Within HSE, Sn2SeTe in Pmn2_1 is found to have a calculated minimum direct band gap of 1.169 eV.

Ga3In5Se7S in P3m1 was studied in HSE06+D3, where its calculated minimum direct band gap equals 1.317 eV.

double perovskite NbScSr2O6 in P2_1/c was studied in r²SCAN, where its calculated minimum direct band gap equals 3.557 eV.

Within r²SCAN, Al2GeSe in I-42d (+3% (001) biaxial strain, out-of-plane dimension fixed) is found to have a calculated minimum direct band gap of 1.618 eV.

Within PBEsol0, LiAgNaSb in P6_3mc ((0001) in-plane biaxial strain of -1%) is found to have a calculated minimum direct band gap of 0.991 eV, an E_strained − E_unstrained of 1.538 meV per atom and a mean in-plane stress σ∥ (positive = tensile) of -1.001 GPa.

Within HSE, Bi2PbS4 in R-3m ((0001) in-plane biaxial strain of -2%) is found to have a calculated minimum direct band gap of 1.406 eV.

Within r²SCAN, AlBiO2S in P4mm is found to have a calculated minimum direct band gap of 3.583 eV.

Sn4SSe7 in Cm was studied in HSE03, where its calculated minimum direct band gap equals 1.294 eV.

Within r²SCAN, Li2RbSbBr6 in R-3 ((0001) in-plane biaxial strain of -0.8%) is found to have a calculated minimum direct band gap of 3.349 eV.

InCuSr2O3S in P4/nmm was studied in r²SCAN+D3(BJ), where its calculated minimum direct band gap equals 1.195 eV. When it is measured, the band gap is 2.29 eV (powder, diffuse reflectance).

Within HSE, NbCuO3 in C2/m (ε_[100] = +3%, uniaxial) is found to have a calculated minimum direct band gap of 2.416 eV, an E_strained − E_unstrained of 2.978 meV per atom and a uniaxial stress σ (positive in tension) of 2.616 GPa. In the lab, unstrained NbCuO3 (C2/m) shows a smallest direct gap of 2.09 eV (powder, diffuse reflectance).

C5BCl2MnO5 in Fdd2 (3 GPa) was studied in r²SCAN0, where its calculated minimum direct band gap equals 5.986 eV.

The (100) surface of Na2CN2 in C2/m (7.1 Å film) was studied in HSE, where its calculated minimum direct band gap equals 3.422 eV.

Ag3BrI2 in Imm2 was studied in HSE, where its calculated minimum direct band gap equals 2.416 eV and its harmonic average of the effective mass of holes over crystal directions equals 0.568 mₑ.

Ba4SrTe5 in R-3m (+3.6% uniaxial strain along [0001], other dimensions held) was studied in HSE, where its calculated minimum direct band gap equals 2.804 eV, its E_strained − E_unstrained equals 8.094 meV per atom and its uniaxial stress σ (positive in tension) equals 1.682 GPa.

BeCd2SSe2 in P3m1 was studied in HSE03, where its calculated minimum direct band gap equals 1.792 eV and its harmonic average of the effective mass of holes over crystal directions equals 0.372 mₑ.

K2LaNb5O15 in P4/mbm (-2.4% biaxial strain in the (001) plane) was studied in HSE, where its calculated minimum direct band gap equals 3.671 eV.

Within SCAN0, CdCuAgSiSe4 in I-4 is found to have a calculated minimum direct band gap of 2.299 eV.

LaSH in P-6m2 (12 GPa) was studied in evGW0@r²SCAN, where its calculated minimum direct band gap equals 3.996 eV.

Within QSGW, delafossite silver indium oxide in R-3m is found to have a calculated minimum direct band gap of 3.415 eV. In the lab, it shows a smallest direct gap of 3.0 eV (3-layer polytype, powder, diffuse reflectance).

Within r²SCAN+D3(BJ), PdSe2Br6 in P-1 (4 GPa) is found to have a calculated minimum direct band gap of 1.185 eV.

The (010) face of HgSn2Pb2S5 in Cm (d_slab = 6.2 Å) was studied in HSE, where its calculated minimum direct band gap equals 1.445 eV.

The (10-11) face of Li6UO6 (hexalithium uranate) in R-3m (d_slab = 5.2 Å) was studied in HISS+SOC, where its calculated minimum direct band gap equals 4.823 eV.

Within M11-L, BiSrRaAsO6 in R3 is found to have a calculated minimum direct band gap of 3.264 eV.